Calculated properties

With vdW-DF2, we obtain for L12 NbIr₃ a K_0 of 255 GPa.
As measured, Ni2Ga3 (P-3m1) has a = 4.05, c = 4.89 Å (D5_13). Calculations on Ni₂Ga₃ in No. 164 with PBEsol yield a unit cell dimension a of 4.009 Å, a c-axis lattice parameter of 4.849 Å, a D_calc of 8.036 g/cm3 and an avg. NN distance r_NN of 2.415 Å.
With PBEsol, we obtain for MgZr₂P₃Cl in No. 123 a volume per atom of 20.0 Å3/atom.
Calculations on a two-dimensional (2D) nanosheet of BiSbSeTe₂ (+0.8% in-plane uniaxial strain perpendicular to the shortest lattice vector) with PBE (remark: doubtful) yield an electron affinity (EA) of 4.62 eV.
Calculations on Sr₃CaPt₂ in No. 115 with r²SCAN+rVV10 yield a D_calc of 6.14 g/cm3, an E_hull (compound itself excluded from the hull) of 26 meV/atom, a cohesion energy of 4.06 eV atom⁻¹ and a density of states at the Fermi energy of 0.13 per eV per atom.
Calculations on rock salt ScAs in No. 225 (+2.4% (001) biaxial strain, out-of-plane dimension fixed) with PBEsol yield an avg. NN distance r_NN of 2.705 Å, a shortest As nearest-neighbour distance of 2.705 Å and a maximum first-shell bond length around arsenic of 2.770 Å.
With PBEsol, we obtain for Zr₄C₃N in No. 221 a formation energy of -1.23 eV atom⁻¹.
Calculations on ArCuSe in No. 129 with r²SCAN+D4 yield a D_calc of 3.89 g/cm3 and a density of states at the Fermi energy of 0.39 per eV per atom.
With LDA, we obtain for TiZr₂N₃ in No. 139 a formation energy of -2.13 eV atom⁻¹.
With r²SCAN, we obtain for Ca3Lu5Ni4Ge12 in Pmmm a D_calc of 7.50 g/cm3, an E_hull (compound itself excluded from the hull) of 30 meV/atom, a cohesion energy of 4.56 eV atom⁻¹ and a density of states at the Fermi energy of 0.29 per eV per atom.
With r²SCAN, we obtain for BiXeBr₃ in No. 36 a formation energy of -0.58 eV atom⁻¹.
With MACE-MPA-0+D3(BJ) (machine-learned potential), we obtain for GaBAs2 in R3m (-0.75% biaxial strain in the (0001) plane) a volume per atom of 17.9 Å3/atom.
With r²SCAN, we obtain for Tl8Bi2O7 in P2 (no spin) a D_calc of 9.15 g/cm3 and a cohesion energy of 3.22 eV atom⁻¹.
Calculations on a two-dimensional (2D) nanosheet of tetragonal LaOBiS₂ (1-layer slab) with LDA (remark: doubtful: it includes the strain energy of another functional's geometry) yield a cleavage energy E_cl of 0.47 J m-2.
Calculations on TiW₂Os₃N₂ in No. 164 with r²SCAN yield a D_calc of 17.28 g/cm3, a cohesion energy of 7.35 eV atom⁻¹ and a density of states at the Fermi energy of 0.40 per eV per atom.
Calculations on YCuTe₂ in No. 186 (temperature: 300, doping: 20) with r²SCAN's bands with HSE06's correction to the gap (with spin-orbit coupling) yield a calculated bandgap including spin-orbit coupling (negative if the bands overlap) of 0.89 eV.
Calculations on NaMgAs in No. 129 with PET-OMAD-S+D3(BJ) (machine-learned potential) yield an average lattice thermal conductivity at room temperature of 3.346 W/(m K), a κ_L perpendicular to c at room temperature of 3.918 W/(m K), a lattice contribution to the c-axis thermal conductivity at room temperature of 2.202 W/(m K) and a directionally averaged lattice thermal conductivity at room temperature without isotope scattering of 3.415 W/(m K).
With LDA, we obtain for LiBiSe₂ in No. 99 a volume per atom of 23.5 Å3/atom.
With HSE06, we obtain for RbPaF₆ in No. 225 a calculated E_g of 7.02 eV.
As measured, BeTe (F-43m) has a density of 5.09 g/cm³ (zincblende, calculated density) and a cohesive energy of 661 kJ/mol (heats of formation). With PBE, we obtain for BeTe in No. 216 a D_calc of 4.99 g/cm3, an E_hull (compound itself excluded from the hull) of -362 meV/atom and a cohesion energy of 3.44 eV atom⁻¹.
With PBE, we obtain for O3-NaCrO₂ in No. 166 a D_calc of 4.28 g/cm3, an E_hull (compound itself excluded from the hull) of -90 meV/atom and a cohesion energy of 4.77 eV atom⁻¹.
Calculations on CuGaSiO₄ in No. 9 (+0.5% (001) biaxial strain) with r²SCAN+D4 yield a strain energy of 0.346 meV/atom and an average in-plane normal stress (+ tensile, − compressive) of 0.965 GPa.
With r²SCAN, we obtain for BaLa2ZnO5 in I4/mcm a D_calc of 6.74 g/cm3, an E_hull (compound itself excluded from the hull) of -18 meV/atom and a cohesion energy of 5.91 eV atom⁻¹.
With a learned potential, on a structure that the potential relaxed and DFT didn't, we obtain for Ag₃O₂ in No. 166 an equilibrium volume V_0 from ML force field relaxation only (no DFT relaxation) of 15.65 Å3/atom, an energy of formation ΔE_f from a machine-learned interatomic potential at the geometry optimized with that potential rather than DFT of 0.111 eV atom⁻¹ and a MLIP energy above competing phases (MLIP-relaxed structure, no DFT relaxation) of 184 meV/atom.
Calculations on Ca₄Ge₃Si₂O₁₄ in No. 150 with HSE06, on the structure from r²SCAN, of the electrons alone, at long wavelengths yield a HSE06 refractive index of 1.720 and a birefringence at the HSE06 level of 0.005.
With r²SCAN, we obtain for AgRhTiS₄ in No. 74 a net magnetization of 0.00 Bohr magnetons per atom.
Calculations on YScAl₂N₄ in No. 99 with SCAN (remark: doubtful: it includes the strain energy of another functional's geometry) yield a formation energy of -1.54 eV atom⁻¹.
With PBEsol with the coupling to phonons, we obtain for LuPtSn in No. 189 a Sommerfeld coefficient of 2.95 mJ/(mol K²).
Calculations on TiNbMoAl₅ in No. 123 with PBE yield a near-Fermi-level density of states (DOS, window half-width ≈ 0.2 eV) of 0.581 states/eV per atom.
Experiment gives BP (F-43m) at ambient pressure a volume of 11.68 Å³/atom (diffraction). Calculations on wurtzite BP in No. 186 (under 4 GPa pressure) with CHGNet 0.3.0 (machine-learned potential) yield a volume per atom of 11.4 Å3/atom.
With r²SCAN, we obtain for In₂GaAl₃N₆ in No. 156 an ε(0) of 9.9.
With vdW-DF-cx, we obtain for NbHSe₂ in No. 194 an E_exf per unit area of 23.5 meV/Å².